Simulation summary

At the r2SCAN+rVV10 level, sodium zinc tin oxide (Na2ZnSnO4) (Pc) shows a net moment of 0.00 μB per atom.
According to r²SCAN, intermetallic Hf2RuAl3 (P6_3/mmc) has a net moment of 0.07 μB per atom.
According to DFT-LDA, cubic strontium ferrate(IV) (parallel spin alignment) has a net moment of 0.66 μB per atom. As measured, SrFeO3 (Pm-3m) has a saturation moment per atom of 0.7 μB (in a saturating field, 4 K, pulsed-field magnetization along [111]).
At the r²SCAN level, rubidium iron oxide (Rb6Fe2O5) (Cm) shows a net moment of 0.00 μB per atom.
According to r2SCAN+U, InCr(BO3)2 (R-3) has a net moment of 0.30 μB per atom.
According to r²SCAN, Nd2GeO5 (P2_1/c) (remark: 4f moments left out) has a net moment of 0.00 μB per atom.
According to r2SCAN+U, Cu2CoTi3(PO4)6 (P1) has a net moment of 0.14 μB per atom.
According to r²SCAN, scandium manganese carbide (ScMn4C3) (P4/mmm) has a net moment of 0.96 μB per atom.
According to r²SCAN, aluminium antimonide (F-43m) has a net moment of 0.00 μB per atom.
At the r2SCAN+U level, thallium gallium neptunium bromide (TlGa2NpBr6) (P2_1/c) shows a net moment of 0.40 μB per atom.
According to r2SCAN+rVV10, C10H5F5Fe (P2_1/m) has a net moment of 0.00 μB per atom.
According to r²SCAN, intermetallic Co2Ni (I4/mmm) has a net moment of 1.48 μB per atom.
At the r²SCAN level, V2Cu (P21/m) shows a net moment of 0.00 μB per atom.
At the r²SCAN level, silver hafnium fluoride (Ag4HfF10) (I4/m) shows a net moment of 0.13 μB per atom.
At the r²SCAN level, yttrium palladium phosphide (Y3Pd20P6) (Fm-3m) shows a net moment of 0.00 μB per atom.
According to DFT-LDA, barium chromium fluoride (BaCrF6) (R-3m) has a net moment of 0.25 μB per atom.